{"compound": "Ta₂MoH₂", "space_group": "C2/m", "method": "DFT-r2SCAN", "volume [Å³/atom]": 11}
{"compound": "CaF2-type NiSi₂", "method": "PET-OMAD-S (machine-learned potential)", "volume [Å³/atom]": 13, "measured": "volume 13.17 Å³/atom (diffraction)"}
{"compound": "ZrOs", "space_group": "Pm-3m", "method": "DFT-PBE", "volume [Å³/atom]": 18, "measured": "volume 17.37 Å³/atom (diffraction)"}
{"compound": "Cu₂ZnSiTe₄", "space_group": "I-4", "method": "r2SCAN+rVV10", "volume [Å³/atom]": 26}
{"compound": "YbAl₂C₂", "space_group": "P-3m1", "method": "DFT-r2SCAN", "volume [Å³/atom]": 13}
{"compound": "AlGaPSb", "space_group": "Pm", "system": "2 + 2 superlattice", "method": "PET-OMat-S (machine-learned potential)", "volume [Å³/atom]": 25}
{"compound": "Y₂GeI₂", "space_group": "R-3m", "method": "HSE06+D3", "volume [Å³/atom]": 31}
{"compound": "Co3RhN", "space_group": "Pm-3m", "method": "DFT-r2SCAN", "volume [Å³/atom]": 11}
{"compound": "ZrVSb", "space_group": "I4/mmm", "method": "DFT-r2SCAN", "volume [Å³/atom]": 20}
{"compound": "TaNbSi", "space_group": "P3m1", "method": "rVV10", "volume [Å³/atom]": 18}
{"compound": "LiMgAs", "space_group": "F-43m", "method": "PBEsol+D3", "volume [Å³/atom]": 19}
{"compound": "Zn₂SeTe", "space_group": "P-4m2", "system": "-2.4% biaxial strain in the (001) plane", "method": "r2SCAN+D4", "volume [Å³/atom]": 25}
{"compound": "Cs2KPbF5", "space_group": "I4mm", "method": "DFT-r2SCAN", "volume [Å³/atom]": 23}
{"compound": "NaCl-type BaSe", "method": "DFT (LDA)", "volume [Å³/atom]": 34, "measured": "volume 35.94 Å³/atom (diffraction)"}
{"compound": "MoTeSe", "space_group": "R3m", "method": "r2SCAN+rVV10", "volume [Å³/atom]": 23}
{"compound": "half-Heusler TiNiSi", "method": "SCAN", "volume [Å³/atom]": 14, "measured": "TiNiSi (Pnma): volume 13.19 Å³/atom (diffraction)"}
{"compound": "BiVO₄", "space_group": "Cc", "method": "DFT-PBE", "volume [Å³/atom]": 17, "measured": "BiVO4 (Pbcn): volume 13.51 Å³/atom (diffraction)"}
{"compound": "CsBi₃F₁₀", "space_group": "Fm-3m", "method": "DFT-HSE06", "volume [Å³/atom]": 16}
{"compound": "Ba2ZnWO6", "space_group": "Fm-3m", "method": "DFT-PBEsol", "volume [Å³/atom]": 13, "measured": "volume 13.37 Å³/atom (diffraction)"}
{"compound": "Cu", "space_group": "Fm-3m", "system": "+2% uniaxial strain along [111]", "method": "DFT-PBEsol", "volume [Å³/atom]": 11, "measured": "unstrained Cu (Fm-3m): volume 11.81 Å³/atom (diffraction)"}
{"compound": "Mn₂Sc₇S₁₀", "space_group": "C2/m", "method": "DFT-r2SCAN", "volume [Å³/atom]": 18}
{"compound": "Li₄Cu₃Ti₂O₉", "space_group": "C2/m", "method": "DFT-r2SCAN", "volume [Å³/atom]": 10}
{"compound": "ZrTiTe₂", "space_group": "P-6m2", "method": "r2SCAN+rVV10", "volume [Å³/atom]": 23}
{"compound": "NdAlO₂S", "space_group": "Pmmn", "method": "DFT-PBE", "volume [Å³/atom]": 17}